We ran r²SCAN+D3(BJ)-ATM on Pd₃Pt₃Cu₄ (space group P2/c, no. 13) (superlattice, 2/2 stacking) and found that its volume is 13.7 Å³/atom.
We ran DFT-r2SCAN on SrPtAl₆ (space group P4/mmm, no. 123) and found that its volume is 19.9 Å³/atom.
When Ni₅Rh₅Pt₂ (space group C2/m, no. 12) is calculated with DFT-r2SCAN, the volume is 12.9 Å³/atom.
When LiTaIrAl (space group F-43m) (+1.5% biaxial strain in the (001) plane) is calculated with PET-MAD-S 1.6 (machine-learned potential), the volume is 14.6 Å³/atom.
When Tl₂Sc₃Ta₈C₄S₁₄ (space group P3̄, no. 147) is calculated with DFT-r2SCAN, the volume is 22.2 Å³/atom.
We ran DFT-r2SCAN on Y3Sc4Se8 (space group C2/m) and found that its volume is 23.3 Å³/atom.
When LuNaSSe (space group R3̄m, no. 166) is calculated with r²SCAN+D4, the volume is 23.4 Å³/atom.
We ran MACE-MPA-0 (machine-learned potential) on YbCd₂Sb₂ (space group P3̄m1, no. 164) and found that its volume is 29.0 Å³/atom.
When K₄Pu₃SbS₈ (space group R3̄m, no. 166) is calculated with r²SCAN+rVV10, the volume is 26.5 Å³/atom.
We ran DFT-r2SCAN on Li₂MgTc₂O₆ (space group P2₁, no. 4) and found that its volume is 10.3 Å³/atom.
We ran DFT-HSE06 on tetragonal spinel Mn₂TiO₄ and found that its volume is 11.6 Å³/atom. In experiments on it, the volume is 11.64 Å³/atom (diffraction).
When Mg₃In₂O₆ (space group R3m, no. 160) is calculated with AM05, the volume is 12.8 Å³/atom.
We ran DFT-r2SCAN on Ti₇Nb₃ (space group Immm, no. 71) and found that its volume is 17.4 Å³/atom.
When Li₂ZnBr₂I₂ (space group P1, no. 1) (-1% [010] uniaxial strain) is calculated with SG4, the volume is 30.6 Å³/atom.
When ordered Sn₀.₇Si₀.₃ (space group R3m, no. 160) is calculated with BEEF-vdW, the volume is 31.9 Å³/atom.
When VCo2Si3 (space group R3m) is calculated with SevenNet-0 (machine-learned potential), the volume is 13.3 Å³/atom.
We ran DFT-r2SCAN on CsYTl₂I₆ (space group R3, no. 146) and found that its volume is 50.6 Å³/atom.
We ran r²SCAN+rVV10 on Fr₂NaGdCl₆ (space group Fm3̄m, no. 225) and found that its volume is 31.1 Å³/atom.
We ran DFT-r2SCAN on CaYAgTe₃ (space group Cmcm, no. 63) and found that its volume is 29.9 Å³/atom.
We ran DFT-r2SCAN on RbCuUS₄ (space group P1̄, no. 2) and found that its volume is 24.4 Å³/atom.
When Cd₄S₂SeTe (space group R3m, no. 160) is calculated with DFT-HSE06, the volume is 28.6 Å³/atom.
When Co₈Fe₄SnSi₃ (space group Pm3̄m, no. 221) is calculated with DFT-r2SCAN, the volume is 11.6 Å³/atom.
When CsCl-type TmAu (space group Pm-3m) is calculated with revPBE, the volume is 22.9 Å³/atom. In experiments on it, the volume is 21.80 Å³/atom (diffraction).
When Mg₂Zn₂S₃Se (space group P3m1, no. 156) is calculated with DFT (LDA), the volume is 20.9 Å³/atom.